At the r2SCAN level, CaGaO(BO3) (Ccc2, No. 37) (T/K = 600) shows a lattice thermal conductivity within one 100 nm grain (a) of 1.6 W/(m K), a lattice thermal conductivity within one 100 nm grain (b) of 1.4 W/(m K) and a lattice thermal conductivity within one 100 nm grain (c) of 2.0 W/(m K).
At the HSE06 level, Th3P4 (thorium(IV) phosphide) (I-43d, No. 220) shows a calculated band gap of 0.67 eV. In the lab, Th3P4 (I-43d) shows a band gap of 0.44 eV (experimental value quoted from Schoenes et al.).
According to r2SCAN, V4Rh5In (P4/mmm, No. 123) has a plasma frequency of 4.02 eV, a rms Fermi velocity of 3.60 ×10⁵ m/s, a resistivity times mean free path of 11.8 ×10⁻¹⁶ Ω m², a lowest plasma frequency of 2.92 eV, a highest plasma frequency of 4.47 eV and a resistivity times mean free path along best axis of 9.95 ×10⁻¹⁶ Ω m².
At the r2SCAN level, CrRh2Ir5 (I4/mmm, No. 139) shows a states at Fermi level with spin-orbit coupling of 0.90 per eV per atom and a cohesive energy with spin-orbit coupling of 5.88 eV/atom.
At the PBEsol level, Sc3As2S (P-3m1) shows a volume of 19.0 Å³ per atom.
At the r2SCAN+rVV10 level, MoP2(010) grown on Zn2PN3(100) shows a shortest distance across of 1.77 Å and an interface dipole of 0.69 eV.
According to r2SCAN+U+rVV10, KNiBr3 (Pnma, No. 62) has a distance to the next valence band of its spin of 0.00 eV.
At the rVV10 level, C26H10F4S4 (P21/c, No. 14) shows a lowest optical phonon at the zone centre (negative if imaginary) of 20.86 cm⁻¹.
At the r2SCAN+U+rVV10 level, FeRu2(CO)6Cl6·2H2O (P21/c, No. 14) shows a net moment of 0.15 μB per atom.
According to r2SCAN shifted to the HSE06 gap + SOC, BiCl2F (Immm, No. 71) has an onset of direct absorption at 1 per μm of 3.19 eV, a calculated onset above band gap of 0.39 eV, an onset of direct absorption at 10 per μm of 3.40 eV, a direct absorption at 589 nm of 0.00 per μm and an efficiency of an ideal solar cell 0.5 μm thick by direct absorption of 2.4 %.
At the r2SCAN level, Ag5SeF4 (I4/m) shows a mean Bader charge (Ag) of 0.69 e, a mean Bader charge (Se) of -0.43 e and a mean Bader charge (F) of -0.76 e.
At the HSE06 + SOC level, Ba2WS5 (I4mm, No. 107) shows a undoped Seebeck coefficient (a, 600 K) of 69 μV/K, a undoped Seebeck coefficient (a, 900 K) of 27 μV/K, a undoped Seebeck coefficient (c, 600 K) of -191 μV/K and a undoped Seebeck coefficient (c, 900 K) of -182 μV/K.